First-principles data

| Compound | Space group | System | Theory | V/N [Å³/atom] | measured |
|---|---|---|---|---|---|
| Pd2Sn4Sr3 | C2/m, #12 | - | DFT-r2SCAN | 27.1 | - |
| Sr2CaIn2Sb4 | C2/m | - | r2SCAN+rVV10 | 32.0 | - |
| O3RaU | Imma, #74 | - | r2SCAN+U | 17.9 | - |
| Ca2Ga3SiZn4 | P-4m2, #115 | - | DFT-r2SCAN | 18.5 | - |
| Pt2AgZn | P4/mmm | at 6 GPa | DFT-HSE06 | 14.8 | - |
| In8O8Pt | Fm-3m, #225 | - | DFT-r2SCAN | 15.9 | - |
| TiVC | P4/nmm | - | SOGGA | 11.3 | - |
| Al3NbRu4 | Cmmm, #65 | - | DFT-r2SCAN | 13.9 | - |
| Br6CsMgSb | P312, #149 | at 3 GPa | DFT-HSE06 | 33.5 | - |
| CoRuV6 | Pm-3, #200 | uniaxially strained by -0.5% along [001] | DFT-r2SCAN | 12.9 | - |
| Au2HgSSe3Si | Cm, #8 | - | DFT-HSE06 | 26.3 | - |
| B19 IrW | Pmma, #51 | - | DFT-r2SCAN | 14.9 | volume = 14.78 Å³/atom (diffraction) |
| CaLaLiS3 | C2/m, #12 | - | r2SCAN+rVV10 | 23.0 | - |
| B3 BeS | - | biaxially strained by +1.5% in the (111) plane | DFT-r2SCAN | 14.8 | - |
| AuPd2Sn | P4/mmm, #123 | - | DFT-PBEsol | 16.5 | - |
| PPd5Sc | P4/mmm, #123 | - | HSE12s+SOC | 15.2 | - |
| Sc2Se3 | P-1 | - | DFT-r2SCAN | 24.4 | - |
| InP | P4/nmm, #129 | - | r2SCAN+D3(BJ) | 22.1 | InP (F-43m): volume = 25.41 Å³/atom (diffraction) |
| CsBaErO3 | Cmcm | - | DFT-r2SCAN | 21.7 | - |
| GdO3Ru | Cmcm, #63 | - | DFT-r2SCAN | 11.5 | - |
| N3Sn2Ti5 | R-3m, #166 | - | DFT-r2SCAN | 13.3 | - |
| S6SnTiV | R3, #146 | - | r2SCAN+rVV10 | 20.3 | - |
| CuInSe2 | P-4m2 | - | PBEsol+D3(BJ) | 23.4 | CuInSe2 (I-42d): volume = 24.26 Å³/atom (diffraction) |
| FeRuTaZn | Imm2, #44 | - | DFT-PBEsol | 13.5 | - |